Q: What does DFT-r2SCAN give for CaGeP2O8 (C2/c, No. 15)?
A: The vib. entropy (50 K) is 7 J/(mol K), the vib. entropy (100 K) is 37 J/(mol K), the vib. entropy (200 K) is 110 J/(mol K), the vib. entropy (298 K) is 178 J/(mol K), the vib. entropy (600 K) is 336 J/(mol K) and the vib. entropy (1000 K) is 475 J/(mol K).

Q: What does r2SCAN+rVV10 give for Ce6BiS12 (R-3)?
A: The E_hull is 64 meV/atom, the atomization energy per atom is 5.40 eV per atom, the D(E_F) is 1.46 per eV per atom, the Sommerfeld constant without mass enhancement is 65.2 mJ/(mol K²), the mass per unit volume is 4.83 g cm⁻³ and the formation energy per atom including spin-orbit coupling is -1.936 eV per atom.

Task: estimate the DFT-r2SCAN result for TbMn6Ge6 (P6/mmm).
Answer: E_hull 38 meV/atom, D(E_F) 0.26 per eV per atom, Sommerfeld constant without mass enhancement 7.9 mJ/(mol K²), mass per unit volume 8.09 g cm⁻³ and M_tot (excl. 4f) 0.00 μB per formula unit

Task: estimate the DFT-r2SCAN result for PdRhV (I4mm, No. 107).
Answer: E_hull 67 meV/atom, atomization energy per atom 5.04 eV per atom, D(E_F) 0.72 per eV per atom, Sommerfeld constant without mass enhancement 5.07 mJ/(mol K²) and mass per unit volume 10.27 g cm⁻³

Task: estimate the DFT-r2SCAN result for AgTl2F6 (P4_2/mnm, No. 136).
Answer: E_hull 82 meV/atom, atomization energy per atom 3.13 eV per atom, D(E_F) 0.14 per eV per atom, Sommerfeld constant without mass enhancement 3.06 mJ/(mol K²), mass per unit volume 6.85 g cm⁻³ and formation energy per atom including spin-orbit coupling -1.727 eV per atom

Task: estimate the DFT-r2SCAN result for Au4Ag3Pt2 (C2/m, No. 12).
Answer: E_hull 30 meV/atom, atomization energy per atom 3.78 eV per atom, D(E_F) 0.27 per eV per atom, Sommerfeld constant without mass enhancement 5.76 mJ/(mol K²), mass per unit volume 16.45 g cm⁻³ and formation energy per atom including spin-orbit coupling -0.030 eV per atom

Task: estimate the DFT-r2SCAN result for AgPt4Fe3 (P4/mmm, No. 123).
Answer: E_hull 13 meV/atom, atomization energy per atom 5.22 eV per atom, D(E_F) 0.61 per eV per atom, Sommerfeld constant without mass enhancement 11.60 mJ/(mol K²), mass per unit volume 15.13 g cm⁻³ and formation energy per atom including spin-orbit coupling -0.256 eV per atom

Task: estimate the a learned potential, quasi-harmonic to first order, at constant pressure, on a structure that the potential relaxed and DFT didn't result for calcium dialuminate (CaAl4O7) (C2/c, No. 15).
Answer: C_p at room temperature (MLIP) 198 J/(mol K)
In the lab, it shows a heat capacity of 199.6 J/(mol K) (298 K).

Task: estimate the PBEsol+DMFT result for Al5RuTaTi (P4/mmm, No. 123).
Answer: Sommerfeld coefficient γ 14.368 mJ/(mol K²)

Task: estimate the PBEsol+DMFT result for the Ni3Pt2Co2 (001) surface (I4/mmm, No. 139) (12.2 Å film).
Answer: Sommerfeld coefficient γ 185.57 mJ/(mol K²)

Task: estimate the DFT-r2SCAN result for Ti3ON3 (I-43m, No. 217).
Answer: E_hull 58 meV/atom, atomization energy per atom 6.54 eV per atom, D(E_F) 0.20 per eV per atom, Sommerfeld constant without mass enhancement 3.36 mJ/(mol K²) and mass per unit volume 4.49 g cm⁻³

Q: What does DFT-r2SCAN give for Mg15Si (P-6m2, No. 187)?
A: The E_hull is 68 meV/atom, the atomization energy per atom is 1.87 eV per atom, the D(E_F) is 0.42 per eV per atom, the Sommerfeld constant without mass enhancement is 15.7 mJ/(mol K²) and the mass per unit volume is 1.87 g cm⁻³.

Q: What does r2SCAN+U give for La2CoHfO6 (P21/c)?
A: The vib. entropy (50 K) is 18 J/(mol K), the vib. entropy (100 K) is 65 J/(mol K), the vib. entropy (200 K) is 159 J/(mol K), the vib. entropy (298 K) is 235 J/(mol K), the vib. entropy (600 K) is 392 J/(mol K) and the vib. entropy (1000 K) is 515 J/(mol K).

Task: estimate the r2SCAN+rVV10 result for amorphous Hf78La22 oxynitride with 44% N (remark: a learned potential made the glass).
Answer: S_vib(300 K) 2.69 k_B per atom and zero-point energy (ZPE) 63.2 meV/atom

Task: estimate the DFT-r2SCAN result for dimolybdenum carbide (Mo2C) (R-3m, No. 166).
Answer: SC gap 0.31 meV, relative width of the superconducting gap distribution 49 %, λ_L 40 nm, coherence length 270 nm, renormalized Sommerfeld coefficient γ_0(1 + λ_ep) 5.1 mJ/(K² mol of formula units) and electronic density of states N(E_F) for both spin directions 0.48 per eV per atom
As measured, MoC0.5 (α-Mo2C, orthorhombic, Pbcn) has a Sommerfeld coefficient of 3.41 mJ/(mol K²) (carbon ordered, low-temperature heat capacity).

Task: estimate the DFT-r2SCAN result for Ni4Co3Cr (I4/mmm, No. 139).
Answer: E_hull 73 meV/atom, atomization energy per atom 4.48 eV per atom, D(E_F) 0.76 per eV per atom, Sommerfeld constant without mass enhancement 14.32 mJ/(mol K²) and mass per unit volume 8.91 g cm⁻³

Task: estimate the DFT-r2SCAN result for amorphous Fe–B (87 at.% Fe and 13 at.% B) (remark: a learned potential made the glass).
Answer: S_vib(300 K) 3.18 k_B per atom and zero-point energy (ZPE) 45.0 meV/atom

Q: What does PBEsol+DMFT give for Sn2NbTaY2 (P-4m2, No. 115)?
A: The Sommerfeld coefficient γ is 19.026 mJ/(mol K²).

Task: estimate the DFT-r2SCAN result for GaAlS3 (R32).
Answer: lowest zone-centre optic mode frequency (negative when imaginary) 97.91 cm^-1, mean linear expansion coefficient α at room temperature 9.819 ppm/K, overall Grueneisen parameter (T = 300 K) 1.458, Cp (300 K) 111.20 J/(mol K) and entropy at 298.15 K 122.70 J/(mol K)

Task: estimate the DFT-r2SCAN result for Bi3SnTi12 (Pmmm, No. 47).
Answer: E_hull 4 meV/atom, atomization energy per atom 4.37 eV per atom, D(E_F) 0.76 per eV per atom, Sommerfeld constant without mass enhancement 28.6 mJ/(mol K²), mass per unit volume 7.36 g cm⁻³ and formation energy per atom including spin-orbit coupling -0.199 eV per atom

Q: What does DFT-r2SCAN give for TiHfC (P3m1, No. 156)?
A: The E_hull is 89 meV/atom, the atomization energy per atom is 6.90 eV per atom, the D(E_F) is 0.58 per eV per atom, the Sommerfeld constant without mass enhancement is 4.11 mJ/(mol K²), the mass per unit volume is 8.85 g cm⁻³ and the formation energy per atom including spin-orbit coupling is -0.683 eV per atom.

Task: estimate the DFT-r2SCAN result for Y5Mg4Ru4 (I4/m).
Answer: E_hull 45 meV/atom, atomization energy per atom 4.26 eV per atom, D(E_F) 0.40 per eV per atom, Sommerfeld constant without mass enhancement 12.2 mJ/(mol K²) and mass per unit volume 5.67 g cm⁻³

Task: estimate the DFT-r2SCAN result for BaSF (C2/m, No. 12).
Answer: density at room temperature 4.49 g cm⁻³, B_static 47 GPa, bulk modulus at 0 K 46 GPa, bulk modulus at room temperature 43 GPa, constant-pressure heat capacity at room temperature 71.4 J/(mol K) and specific heat c at room temperature 0.379 J/(g K)

Q: What does DFT-r2SCAN give for Pd15Cu4In (P4/mmm)?
A: The E_hull is 14 meV/atom, the atomization energy per atom is 4.11 eV per atom, the D(E_F) is 0.99 per eV per atom, the Sommerfeld constant without mass enhancement is 46.8 mJ/(mol K²) and the mass per unit volume is 11.25 g cm⁻³.

Task: estimate the DFT-r2SCAN result for Y3Ge3Si2 (P-62m, No. 189).
Answer: E_hull 10 meV/atom, atomization energy per atom 4.91 eV per atom, D(E_F) 0.48 per eV per atom, Sommerfeld constant without mass enhancement 9.12 mJ/(mol K²) and mass per unit volume 5.38 g cm⁻³

Q: What does PBEsol+DMFT give for RuCaSrBaO6 (F-43m, No. 216) (remark: not the ground state)?
A: The Sommerfeld coefficient γ is 53.96 mJ/(mol K²).

Q: What does r2SCAN+U give for Ti2Fr2O5 (C2/m, No. 12)?
A: The constant-volume heat capacity at 50 K is 55.8 J/(mol K), the constant-volume heat capacity at 100 K is 99.0 J/(mol K), the constant-volume heat capacity at 200 K is 152.1 J/(mol K), the constant-volume heat capacity at 298 K is 179.1 J/(mol K), the constant-volume heat capacity at 600 K is 209.7 J/(mol K) and the constant-volume heat capacity at 1000 K is 218.7 J/(mol K).

Task: estimate the r2SCAN+rVV10 result for AuSb3 (Cmmm, No. 65).
Answer: E_hull 51 meV/atom, atomization energy per atom 3.04 eV per atom, D(E_F) 0.46 per eV per atom, Sommerfeld constant without mass enhancement 4.32 mJ/(mol K²), mass per unit volume 9.18 g cm⁻³ and formation energy per atom including spin-orbit coupling 0.007 eV per atom

Q: What does DFT (LDA) give for B1 cesium bromide (CsBr)?
A: The mean linear expansion coefficient α at room temperature is 26.58 ppm/K, the overall Grueneisen parameter (T = 300 K) is 1.408, the Cp (300 K) is 51.10 J/(mol K) and the entropy at 298.15 K is 112.10 J/(mol K).
When CsBr (CsCl structure, Pm-3m) is measured, the linear thermal expansion coefficient is 46.1 10⁻⁶/K (300 K, X-ray) and the Grüneisen parameter is 2.031 (293 K). When CsBr (Pm-3m) is measured, the heat capacity is 51.8 J/(mol K) (298 K). When CsBr (cubic, Pm-3m) is measured, the standard entropy is 117 J/(mol K).

Task: estimate the PBEsol+DMFT result for the VNb2TaN4 (11-20) surface (P-6m2, No. 187) (7.2 Å film).
Answer: Sommerfeld coefficient γ 16.344 mJ/(mol K²)

Q: What does PET-OMAD-S (machine-learned potential) give for zinc-blende InP (F-43m)?
A: The mean linear expansion coefficient α at room temperature is 3.798 ppm/K, the overall Grueneisen parameter (T = 300 K) is 0.493, the Cp (300 K) is 45.28 J/(mol K) and the entropy at 298.15 K is 64.36 J/(mol K).
Experiment gives InP (F-43m) a linear thermal expansion coefficient of 4.56 10⁻⁶/K (300 K, handbook value), a Grüneisen parameter of 0.6 (high-temperature value, thermal expansion), a heat capacity of 45.2 J/(mol K) (zincblende, 300 K) and a standard entropy of 59.8 J/(mol K) (298 K).

Q: What does PBEsol+DMFT give for the FeMnTa2 (110) surface (P4/mmm, No. 123) (6.4 Å film)?
A: The Sommerfeld coefficient γ is 28.580 mJ/(mol K²).